Calculated properties

Cr1 O4 Tb1 in I4122 was studied in r²SCAN+U, where its vibrational entropy at 50 K equals 7.8 J/(mol K), its vibrational entropy at 100 K equals 31.8 J/(mol K), its vibrational entropy at 200 K equals 82.2 J/(mol K), its vibrational entropy at 298 K equals 123.6 J/(mol K), its vibrational entropy at 600 K equals 211.8 J/(mol K) and its vibrational entropy at 1000 K equals 283.8 J/(mol K).
S7 Se1 V1 Zr3 in P3m1 was studied in PBEsol+DMFT, where its electronic heat capacity coefficient equals 67.80 mJ/(mol K²).
A slab cut parallel to the (110) plane of Al1 Co2 Ru1 (about 8 Å thick, with Pt for the outermost Al) was studied in PBEsol+DMFT, where its electronic heat capacity coefficient equals 48.04 mJ/(mol K²).
Within r2SCAN meta-GGA, Co1 Sc5 in C2/m is found to have an energy above the ground-state hull of 36 meV atom⁻¹, a cohesive energy of the solid of 4.21 eV per atom, an electronic density of states at the Fermi level N(EF) of 0.77 per eV per atom, a γ_band of 10.86 mJ/(mol K²) and a ρ_calc of 3.59 g/cc.
When SrRuO3 (Pnma) is measured, the Sommerfeld coefficient is 30 mJ/(mol K²) (from 1 to 7 K, by relaxation calorimetry, on a polycrystal). When SrRuO3 (phase not stated) is measured, the band gap is 0 eV (metallic, no gap). cubic SrRuO3 in Pm-3m (double counting: following, bands: pbesol, kelvin: 600) was studied in PBEsol+DMFT at 600 K with no U on the anions, paramagnetic, where its DMFT gap in the paramagnetic phase equals 0.0 eV, its m*/m_band (DMFT) equals 1.38, its γ per formula unit (DMFT) equals 22.0 mJ/(mol K²), its largest persistent on-site moment along one axis in the paramagnetic DMFT solution equals 0.50 μB and its largest instantaneous local magnetic moment along one axis from DMFT equals 1.53 μB.
Within r²SCAN+rVV10, amorphous titanium niobium tantalum oxide (Nb/(Ti+Nb+Ta) = 0.32, Ta/(Ti+Nb+Ta) = 0.17) (remark: a learned potential made the glass) is found to have a vibrational entropy at 300 K of 2.23 k_B per atom and a ZPE of 73.1 meV atom⁻¹.
NH4Te2·NH3 in P1 was studied in r²SCAN+rVV10, where its energy above the ground-state hull equals 10 meV atom⁻¹, its cohesive energy of the solid equals 3.09 eV per atom, its electronic density of states at the Fermi level N(EF) equals 0.11 per eV per atom, its γ_band equals 3.0 mJ/(mol K²), its ρ_calc equals 3.25 g/cc and its energy of formation including the spin-orbit interaction equals -0.279 eV per atom.
Within r2SCAN meta-GGA, Ag1 Al1 Pd2 in P4/mmm is found to have a lowest ω_opt(Γ) (< 0 if imaginary) of 103.7 cm-1, a mean linear thermal expansivity at 300 K of 12.80 ppm/°C, a heat-capacity-weighted average of the mode Grüneisen parameters at 300 K of 2.184, an isobaric heat capacity at 300 K of 96.80 J/(mol K) and a S(298.15 K) of 137.32 J/(mol K).
Within PET-MAD, harmonic, at constant volume, on a structure that the potential relaxed and DFT didn't, Cu2 Ge2 Te3 in P31 is found to have a harmonic heat capacity at 298 K by a learned potential of 167.3 J/(mol K).
Within r²SCAN, quasi-harmonic to first order, at constant pressure, with the electrons' part, if any, PtHfO4 in P2/m is found to have a constant-pressure heat capacity Cp at 300 K computed with the r2SCAN functional of 111.0 J/(mol K).
B2 LuCd was studied in r2SCAN meta-GGA, where its energy above the ground-state hull equals 0.0 meV atom⁻¹, its cohesive energy of the solid equals 3.02 eV per atom, its electronic density of states at the Fermi level N(EF) equals 0.60 per eV per atom, its γ_band equals 2.84 mJ/(mol K²) and its ρ_calc equals 9.87 g/cc.
Cr1 Ga3 Sc2 in P63/mmc was studied in r2SCAN meta-GGA, where its energy above the ground-state hull equals 21 meV atom⁻¹, its cohesive energy of the solid equals 3.87 eV per atom, its electronic density of states at the Fermi level N(EF) equals 0.24 per eV per atom, its γ_band equals 3.42 mJ/(mol K²) and its ρ_calc equals 5.65 g/cc.
Ag1 As4 La2 Pt3 in P-4m2 was studied in r2SCAN meta-GGA, where its energy above the ground-state hull equals 110 meV atom⁻¹, its cohesive energy of the solid equals 4.88 eV per atom, its electronic density of states at the Fermi level N(EF) equals 0.27 per eV per atom, its γ_band equals 6.3 mJ/(mol K²), its ρ_calc equals 10.45 g/cc and its energy of formation including the spin-orbit interaction equals -0.935 eV per atom.
Within r2SCAN meta-GGA, Hf1 Zn5 in Cmmm is found to have an energy above the ground-state hull of 52 meV atom⁻¹, a cohesive energy of the solid of 2.43 eV per atom, an electronic density of states at the Fermi level N(EF) of 0.32 per eV per atom, a γ_band of 4.50 mJ/(mol K²), a ρ_calc of 9.11 g/cc and an energy of formation including the spin-orbit interaction of -0.139 eV per atom.
Al8 Fe5 in I-43m (double counting: fixed, bands: r2scan, kelvin: 600) was studied in r²SCAN+DMFT at 600 K with a fixed double counting, where its percentage of magnetic-ion-derived states at the poorer edge of the DMFT gap Eg, reported as 0 if Eg is zero or set by a wide band equals 0.00 % and its electronic heat capacity coefficient by DMFT equals 162 mJ/(mol K²).
Co1 Cr1 Te6 in R-3 was studied in r2SCAN meta-GGA, where its energy above the ground-state hull equals 138 meV atom⁻¹, its cohesive energy of the solid equals 2.80 eV per atom, its electronic density of states at the Fermi level N(EF) equals 0.37 per eV per atom, its γ_band equals 6.96 mJ/(mol K²), its ρ_calc equals 7.15 g/cc and its energy of formation including the spin-orbit interaction equals -0.072 eV per atom.
Within r²SCAN, harmonic, Bi1 N1 Sr3 in Pm-3m is found to have an upper bound over lower bound of the lowest forbidden phonon frequency range (DFT-r2SCAN, 1 if there is none) of 1.1, a vibrational zero-point energy at the r²SCAN level of 26.4 meV atom⁻¹, a vibrational contribution to the entropy at 298 K using the r²SCAN functional of 202.5 J/(mol K) and an ω_tilt of the octahedra in r2SCAN (< 0 if imaginary) of 39 cm-1.
Within PBEsol+DMFT, P2 Pd2 Ta1 in P-3m1 is found to have an electronic heat capacity coefficient of 5.055 mJ/(mol K²).
Within r²SCAN+rVV10, Ba5SrS6 in C2/m is found to have a heat capacity Cv at 50 K of 113 J/(mol K), a heat capacity Cv at 100 K of 215 J/(mol K), a heat capacity Cv at 200 K of 274 J/(mol K), a heat capacity Cv at 298 K of 287 J/(mol K), a heat capacity Cv at 600 K of 296 J/(mol K) and a heat capacity Cv at 1000 K of 298 J/(mol K).
Within r2SCAN meta-GGA, Ca6 O8 Sn1 in Fm-3m is found to have a vibrational entropy at 50 K of 10 J/(mol K), a vibrational entropy at 100 K of 56 J/(mol K), a vibrational entropy at 200 K of 182 J/(mol K), a vibrational entropy at 298 K of 292 J/(mol K), a vibrational entropy at 600 K of 528 J/(mol K) and a vibrational entropy at 1000 K of 712 J/(mol K).
a (100)-oriented Co1 Pd1 Pt1 V1 surface in I-4m2 (7.5 Å film) was studied in PBEsol+DMFT, where its electronic heat capacity coefficient equals 29.344 mJ/(mol K²).
Mo1 O12 Y6 in R-3 was studied in r²SCAN, harmonic, at constant volume, where its lattice specific heat at 298 K in the harmonic approximation (r2SCAN) equals 374 J/(mol K).
Ba4Mn3ScO12 in R-3m was studied in r²SCAN+U, where its vibrational entropy at 50 K equals 36 J/(mol K), its vibrational entropy at 100 K equals 122 J/(mol K), its vibrational entropy at 200 K equals 298 J/(mol K), its vibrational entropy at 298 K equals 444 J/(mol K), its vibrational entropy at 600 K equals 752 J/(mol K) and its vibrational entropy at 1000 K equals 998 J/(mol K).
Ca1 La1 O4 in Cm was studied in r2SCAN meta-GGA, where its vibrational entropy at 100 K equals 43.2 J/(mol K), its vibrational entropy at 200 K equals 105.0 J/(mol K), its vibrational entropy at 298 K equals 151.8 J/(mol K), its vibrational entropy at 600 K equals 246.0 J/(mol K) and its vibrational entropy at 1000 K equals 319.8 J/(mol K).
In1 Pt3 Sn4 Sr2 in P-4m2 was studied in r2SCAN meta-GGA, where its energy above the ground-state hull equals 46 meV atom⁻¹, its cohesive energy of the solid equals 4.35 eV per atom, its electronic density of states at the Fermi level N(EF) equals 0.38 per eV per atom, its γ_band equals 8.9 mJ/(mol K²), its ρ_calc equals 9.31 g/cc and its energy of formation including the spin-orbit interaction equals -0.725 eV per atom.
Pa3Pu2O9 in I-4m2 was studied in r²SCAN+U, where its energy above the ground-state hull equals 28 meV atom⁻¹, its electronic density of states at the Fermi level N(EF) equals 0.28 per eV per atom, its γ_band equals 9.2 mJ/(mol K²), its ρ_calc equals 10.77 g/cc and its DOS at EF with SOC equals 0.60 per eV per atom.
SrCaZn2 in Amm2 was studied in r2SCAN meta-GGA, where its energy above the ground-state hull equals 24 meV atom⁻¹, its cohesive energy of the solid equals 1.92 eV per atom, its electronic density of states at the Fermi level N(EF) equals 0.77 per eV per atom, its γ_band equals 7.28 mJ/(mol K²) and its ρ_calc equals 3.72 g/cc.
Ba1 O3 Sn2 in C2 was studied in r2SCAN meta-GGA, where its vibrational entropy at 50 K equals 30.0 J/(mol K), its vibrational entropy at 100 K equals 70.8 J/(mol K), its vibrational entropy at 200 K equals 136.2 J/(mol K), its vibrational entropy at 298 K equals 184.2 J/(mol K), its vibrational entropy at 600 K equals 280.8 J/(mol K) and its vibrational entropy at 1000 K equals 355.2 J/(mol K).
Al3 Cr1 O6 in R3 was studied in harmonic phonons (r²SCAN+U, with PBEsol+U's Born charges), where its upper limit over lower limit of the lowest-frequency gap in the r2SCAN+U phonon spectrum (set to 1 without a gap) equals 1, its r2SCAN+U ZPE equals 89.3 meV atom⁻¹, its phonon entropy at 298 K calculated with r²SCAN+U equals 110 J/(mol K) and its CV at 298 K (harmonic, r²SCAN+U) equals 162 J/(mol K).
Ba2 Eu1 Nb1 O6 in C2/c was studied in r2SCAN meta-GGA, where its vibrational entropy at 50 K equals 29 J/(mol K), its vibrational entropy at 100 K equals 90 J/(mol K), its vibrational entropy at 200 K equals 195 J/(mol K), its vibrational entropy at 298 K equals 274 J/(mol K), its vibrational entropy at 600 K equals 433 J/(mol K) and its vibrational entropy at 1000 K equals 556 J/(mol K).
Dy1 Ga3 In1 Ti2 in Fmm2 (+5.4% shear strain between [001] and [010]) was studied in PBEsol+DMFT, where its electronic heat capacity coefficient equals 14.231 mJ/(mol K²).
Hf6C4P in Cmcm was studied in r2SCAN meta-GGA, where its energy above the ground-state hull equals 0.0 meV atom⁻¹, its cohesive energy of the solid equals 7.67 eV per atom, its electronic density of states at the Fermi level N(EF) equals 0.17 per eV per atom, its γ_band equals 4.3 mJ/(mol K²), its ρ_calc equals 12.24 g/cc and its energy of formation including the spin-orbit interaction equals -1.122 eV per atom.